Computed values

Within r2SCAN, a dilute Rh impurity in C11b MoSi$_2$ (remark: it replaces Mo; with a chemical potential of -1.41 eV for the replaced atom) is found to have an enthalpy of solution from the pure element of -0.18 eV.
GaTb in #63 was studied in r2SCAN, where its mass per unit volume equals 7.90 g/cm3, its formation energy ΔE$_{cp}$ relative to the most competing phases equals -38 meV atom⁻¹ and its N(E$_F$) equals 0.57 per eV per atom.
Within r2SCAN+U, CaLaTi2O6 in Pc is found to have an effective density of states in the valence band at 300 K of 2.2e+20 cm⁻³ and a separation of the two highest valence bands in the VBM spin channel of 0.00 eV.
Ga$_4$CdSb$_4$S in #160 (+2.4% strain along [11$\bar{2}$0], no Poisson relaxation) was studied in HSE06, where its calculated min. direct gap equals 0.595 eV, its strain energy equals 4.720 meV atom⁻¹ and its longitudinal stress in uniaxial tension (+) or compression (−) equals 2.365 GPa.
Within r2SCAN, Al$_3$KFr$_2$F$_{12}$ in #166 is found to have a francium electric field gradient (V$_{zz}$) of -11.2 ×10²¹ V/m², an EFG asymmetry parameter η at the Fr site of 0.00, a potassium electric field gradient (V$_{zz}$) of 0.29 ×10²¹ V/m², an EFG asymmetry parameter η at the K site of 0.00, a K quadrupolar coupling magnitude of 0.417 MHz and a highest K NQR frequency of 0.208 MHz.
The (10$\bar{1}$1) face of ilmenite-type SnZnO$_3$ (film 17.5 angstroms in thickness) was studied in HISS, where its calculated band-gap energy equals 3.95 eV. Experimentally, bulk SnZnO3 (R-3) has an optical gap of 3.7 eV (at an unstated temperature, by optical absorption).
Dilute Zr-site Nb (Nb$_\text{Zr}$) in rock-salt ZrN was studied in r2SCAN, where its enthalpy of dissolution per solute atom at saturation equals 0.38 eV and its ΔV equals -2.7 Å³ per solute atom.
The neutral Nb vacancy (V$_\text{Nb}$) in Nb$_3$CoS$_6$ in #182 (Wyckoff position 2a at (0, 0, 0), Nb-rich limit) was studied in r2SCAN, where its formation energy of the unrelaxed defect equals 5.61 eV.